Crystal & Space group & System & Functional & Remark & Highest phonon wavenumber at q = 0 (without LO–TO splitting) [1/cm] & experimental value \\
\hline
Zn3CaSeTe3 & R3m, no. 160 & at 4 GPa & DFT (r2SCAN) & without LO-TO splitting & 259 & - \\
KSnBi & P63mc & - & DFT-PBEsol & without LO-TO splitting & 150 & - \\
SiGe & P63mc, no. 186 & - & DFT (LDA) & without LO-TO splitting & 411 & Si0.5Ge0.5 (diamond-type random alloy, Fd-3m): highest zone-centre phonon 490 cm⁻¹ (film, 300 K, Raman scattering) \\
VRbCl3 & P63/mmc, no. 194 & constrained to the CsVCl3 lattice & DFT (r2SCAN) & without LO-TO splitting & 324 & - \\
Al2Pt2LaMg & P-3m1, no. 164 & - & DFT-PBEsol & without LO-TO splitting & 339 & - \\
SnGeSe4 & C2, no. 5 & - & DFT (r2SCAN) & without LO-TO splitting & 282 & - \\
CdRh5 & P4/mmm, no. 123 & [110] axis strained by +2.4%, remaining dimensions unchanged & DFT-PBEsol & without LO-TO splitting & 228 & - \\
BiInSb2Te6 & R3m & - & r2SCAN+D3(BJ) & without LO-TO splitting & 169 & - \\
Hf2N2S & I4/mmm, no. 139 & - & DFT (r2SCAN) & without LO-TO splitting & 664 & - \\
PbSWO6 & P3 & - & SevenNet-0 (machine-learned potential) & without LO-TO splitting & 898 & - \\
delta-TiH2 & Fm-3m, no. 225 & under uniaxial strain of -1% in the [110] direction & DFT (r2SCAN) & doubtful: the cells may differ in a second way, such as a distortion that only some of them made, so their differences needn't come from the stated change; without LO-TO splitting & 1364 & - \\
LaLuY2O6 & Pm & +1% uniaxial strain along [100], other dimensions held & DFT-PBEsol & without LO-TO splitting & 572 & - \\
Sn2CdPbSe4 & P2/m, no. 10 & (001)-plane biaxial strain: +0.8% & PET-OMAD-S (machine-learned potential) & without LO-TO splitting & 146 & - \\
MgInZr8Ag2 & I4/mmm & - & MACE-MPA-0 (machine-learned potential) & without LO-TO splitting & 240 & - \\
ZrTeHI & R3m, no. 160 & - & BEEF-vdW & without LO-TO splitting & 887 & - \\
alpha-Ti & P63/mmc, no. 194 & (10-10)-plane biaxial strain: +2.4% & EAM (force field) & without LO-TO splitting & 290 & - \\